compound	cell volume V (experimental)
K2ZrSi3O9 (wadeite, P63/m, Z = 2)	418.6 Å³, or 13.95 Å³ per atom
PbMoO4 (wulfenite, I41/a, 24 atoms per cell)	356.6 Å³, or 14.86 Å³ per atom
RbCuF3 (tetragonal distorted perovskite, I4/mcm, Z = 4)	284.3 Å³, or 14.21 Å³ per atom
YPb3 (Pm-3m, Z = 1, experimental value quoted from Havinga et al. 1970)	111.5 Å³, or 27.87 Å³ per atom
SiO2 (keatite, P41212, 36 atoms per cell)	478.6 Å³, or 13.29 Å³ per atom
Si (Fd-3m, 8 atoms per cell, 300 K, diffraction)	160.2 Å³, or 20.02 Å³ per atom
SiC (4H, P63mc, Z = 4)	82.19 Å³, or 10.27 Å³ per atom
BaWO4 (H0_4 type, tetragonal, I41/a, 24 atoms per cell, X-ray diffraction)	396.4 Å³, or 16.51 Å³ per atom